Compound; Space group; Theory; Result; observed
CsTl2Br2Cl; I4/mmm; HSE06; "calculated direct band gap 3.55 eV; calculated band gap in the presence of spin-orbit coupling 3.24 eV; calculated direct band gap with SOC 3.24 eV"; -
(NH₄)₂VO(P₂O₇); P4bm; HSE06; calculated direct band gap 4.35 eV; -
NaAlPo2; I4/mcm; HSE06; "calculated direct band gap 1.47 eV; calculated band gap in the presence of spin-orbit coupling 0.86 eV; calculated direct band gap with SOC 0.86 eV"; -
Ag₃SF; P2₁/c; HSE06; "calculated direct band gap 0.93 eV; calculated band gap in the presence of spin-orbit coupling 0.93 eV"; -
Cs₃BP₂; C2/c; r2SCAN+rVV10; calculated direct band gap 2.11 eV; -
Ni3TeO6; R3; B3LYP; calculated direct band gap 3.52 eV; band gap 2.6 eV (single crystal, optical transmittance)
Pu₃PN₃; R-3; HSE06; calculated direct band gap 0.78 eV; -
4H-ZnS; -; HSE06; "calculated direct band gap 3.41 eV; calculated band gap in the presence of spin-orbit coupling 3.39 eV"; band gap 3.85 eV (4H)